DFT results

According to DFT (PBEsol), MoTaC2 (P-3m1) has a lowest zone-center optical phonon frequency (negative if imaginary) of 144.9 cm^-1, a 300 K lattice-scattering resistivity in the basal plane of 36.36 μΩ-cm, a 300 K lattice-scattering resistivity along c of 40.85 μΩ-cm, a λ of 0.922 and an electronic MFP λ_e (T = 300 K) of 2.634 nm.
According to PBE+D3(BJ), Hf₂SSe₃ (P3m1) has a lowest zone-center optical phonon frequency (negative if imaginary) of 23.77 cm^-1.
According to DFT (PBEsol), HfSiC2 (R3m) has a lowest zone-center optical phonon frequency (negative if imaginary) of 124.6 cm^-1.
According to DFT (PBEsol), 2H-zinc(II) sulfide (+1.5% biaxial strain parallel to (0001)) has a lowest zone-center optical phonon frequency (negative if imaginary) of 69.41 cm^-1, an isotropic average of the lattice thermal conductivity tensor at 300 K of 36.86 W m-1 K-1, a κ_L (⊥ c, 300 K) of 37.15 W m-1 K-1, a κ_L,c(300 K) of 36.28 W m-1 K-1 and an isotropic average of the lattice thermal conductivity tensor at 300 K in the absence of isotopic disorder of 41.06 W m-1 K-1. As measured, unstrained ZnS (F-43m) has a thermal conductivity of 27 W/(m K) (m-ZnS grade) and a thermal conductivity of 27 W/(m K) (300 K). As measured, unstrained ZnS (wurtzite, P63mc) has a thermal conductivity of 27 W/(m K) (in the basal plane).
According to PET-OMAD-S (machine-learned potential), rhodium disulphide (P4₂/mnm) has a lowest zone-center optical phonon frequency (negative if imaginary) of -105.4 cm^-1.
According to DFT (PBEsol), Sc₂BGe₂ (I4/mmm) has a lowest zone-center optical phonon frequency (negative if imaginary) of -108.5 cm^-1.
At the GFN1-xTB (tight binding) level, omega-phase titanium (pressure: 4 GPa) shows a lowest zone-center optical phonon frequency (negative if imaginary) of -63.59 cm^-1.
According to DFT (PBEsol), YC₆ (Pm3̄m) has a lowest zone-center optical phonon frequency (negative if imaginary) of -754.9 cm^-1.